Simulation summary

cubic perovskite PbRbCl3 was studied in r²SCAN+rVV10, where its energy above hull equals 91 meV/atom, its cohesive energy equals 3.30 eV/atom, its density equals 3.75 g/cm³ and its formation energy with spin-orbit coupling equals -1.667 eV/atom.

Within r²SCAN, BaBi2S4 (C2/c) is found to have a density of 4.70 g/cm³, an energy above competing phases of 112 meV/atom and a cohesive energy of 3.58 eV/atom.

Within HSE06 with spin–orbit coupling, hole carriers in Mo2ZrO8 (C2/m) is found to have a highest power factor over relaxation time (300 K) of 11 ×10¹⁰ W/(m K² s), a highest power factor over relaxation time (600 K) of 23 ×10¹⁰ W/(m K² s) and a highest power factor over relaxation time (900 K) of 28 ×10¹⁰ W/(m K² s).

Within r²SCAN+rVV10, Ba2NiPt (R3m) is found to have a volume of 34 Å³/atom.

A substitutional Mn impurity at the Y site in Y2C3N6 (R-3c) was studied in r²SCAN with HSE06 band edges, where its emission width at 300 K (electron capture at charge 0) equals 0.71 eV.

Within HSE, Al2GaN3 (Cm) is found to have a calculated band gap of 4.7 eV. Experiment gives Al2GaN3 (alloy, P63mc) a band gap of 4.87 eV (film, optical transmittance and reflectance).

TiCu2KCl8 (P-1) was studied in r²SCAN+U+rVV10, where its electron density of states mass equals 4.3 m_e, its effective density of conduction states at 300 K equals 2.3e+20 per cm³, its distance to the next conduction band of its spin equals 0.84 eV, its hole mass equals 5.1 m_e, its hole density of states mass equals 4.7 m_e and its effective density of valence states at 300 K equals 2.5e+20 per cm³.

Cr3W(PO4)6 (P1) was studied in r²SCAN+U, where its shear modulus equals 47.1 GPa, its Young's modulus equals 113 GPa, its Poisson ratio equals 0.19, its density equals 3.52 g/cm³, its hydrostatic bulk modulus equals 61.5 GPa and its universal anisotropy index equals 0.47.